DFT results

Task: estimate the r2SCAN + SOC result for BaAg2TiSe3S [P1, No. 1] (remark: The undoped crystal's own electrons and holes change the coefficient by 10 μV/K or more up to 10¹⁸ per cm³ at 900 K, and the second set's often at heavier doping and lower temperature too. Those values hang on the gap, and on giving electrons and holes the same relaxation time. r2SCAN usually makes a gap too narrow. HSE06 gives these bands a gap of 1.33 eV).
Answer: relaxation-time-normalized electrical conductivity of the undoped crystal at 600 K 0.0050 ×10¹⁸ per Ω m s and relaxation-time-normalized electrical conductivity of the undoped crystal at 900 K 0.097 ×10¹⁸ per Ω m s

Q: What does r2SCAN+rVV10 give for PbGa2UCl8 [P2/m, No. 10]?
A: The modulus of the U atomic spin moment with SO coupling is 1.76 μ_B and the spin contribution to the total magnetic moment with SOC is 1.90 μB per formula unit.

Task: estimate the r2SCAN+D4 result for Tl [P63/mmc, No. 194].
Answer: isotropic shear modulus 6.21 GPa, polycrystalline elastic modulus E 17.6 GPa, effective isotropic Poisson ratio 0.415, stiffness matrix element C11 39.3 GPa, stiffness matrix element C12 32.3 GPa and stiffness matrix element C13 28.3 GPa
As measured, it has a shear modulus of 2.67 GPa, a Young's modulus of 8.1 GPa (hexagonal), a Poisson's ratio of 0.45 (α-Tl, hcp), a C11 of 40.8 GPa (single crystal, 300 K, ultrasonic pulse-echo), a C12 of 35.4 GPa (single crystal, 300 K) and a C13 of 29 GPa (single crystal, 300 K, ultrasonic pulse-echo).

Task: estimate the r2SCAN+rVV10 result for ZrC(100)/MoS2 monolayer.
Answer: unrelaxed work of separation W_sep 0.564 J/m², interfacial separation d_int 3.019 angstrom, WF of the contact 3.976 eV and sheet-induced vacuum level shift 0.433 eV

Q: What does r2SCAN give for ZnGaAlSe4 [I-4, No. 82]?
A: The NN Al–Se separation is 2.40 angstrom, the NN Ga–Se separation is 2.42 angstrom and the NN Zn–Se separation is 2.47 angstrom.

Task: estimate the r2SCAN+rVV10 with HSE06 band edges result for a S dopant on a N site in CuC3NH4I [P-1, No. 2] (in equilibrium with the phases into which the crystal would decompose).
Answer: E_form at the VBM (q = -1) 3.11 eV

Task: estimate the HSE06 + SOC result for AgCuHgSiSe4 [I-4].
Answer: relaxation-time-normalized electrical conductivity of the undoped crystal at 600 K 0.0017 ×10¹⁸ per Ω m s and relaxation-time-normalized electrical conductivity of the undoped crystal at 900 K 0.047 ×10¹⁸ per Ω m s

Q: What does r2SCAN give for Y7ThN8 [Fm-3m, No. 225]?
A: The magnetization M is 0.0 μB per atom.

Q: What does r2SCAN give for VB3(0 1 0) [C2/m, No. 12] (terminated by VB3 over VB3)?
A: The Δz of surface V (positive away from the slab center) is -0.10 angstrom.

Task: estimate the r2SCAN result for NbTaGe [I4/mmm, No. 139].
Answer: density of electronic states g(E) within roughly 0.2 eV on either side of the Fermi level 0.511 states/eV per atom

Task: estimate the r2SCAN+rVV10 result for Ra4AsBr4 [C2/m, No. 12].
Answer: Ra 6d PDOS at EF (states/eV/Ra atom) 0.76, As 4s PDOS at EF (states/eV/As atom) 0.024, As 4p PDOS at EF (states/eV/As atom) 0.039 and Br 4p PDOS at EF (states/eV/Br atom) 0.030

Q: What does r2SCAN + SOC give for free holes in Ba3Te2S [P-3m1, No. 164]?
A: The maximum S²σ/τ at 300 K is 3.2 ×10¹⁰ W/(m K² s), the maximum S²σ/τ at 600 K is 13 ×10¹⁰ W/(m K² s) and the maximum S²σ/τ at 900 K is 24 ×10¹⁰ W/(m K² s).

Q: What does r2SCAN give for Au3Cu2 [I4/mmm, No. 139]?
A: The cell volume per atom is 15 A^3/atom.

Task: estimate the HSE06 result for F at an interstitial site adjacent to a N dopant on a C site in 4H-SiC.
Answer: binding energy Eb for (N_{C}-F_{i})^+2 formed from N_{C}^+1 + F_{i}^+1 (positive means attraction) -0.18 eV and binding energy Eb for (N_{C}-F_{i})^0 formed from N_{C}^+1 + F_{i}^-1 (positive means attraction) 0.88 eV

Q: What does r2SCAN give for Sr4Cu3In [Pmm2, No. 25]?
A: The minimum Cu–Cu interatomic distance is 2.52 angstrom, the NN Cu–In separation is 2.68 angstrom, the NN Sr–Cu separation is 3.12 angstrom and the NN Sr–In separation is 3.38 angstrom.

Task: estimate the r2SCAN result for SrLaCu [Cmcm, No. 63].
Answer: density of electronic states g(E) within roughly 0.2 eV on either side of the Fermi level 1.042 states/eV per atom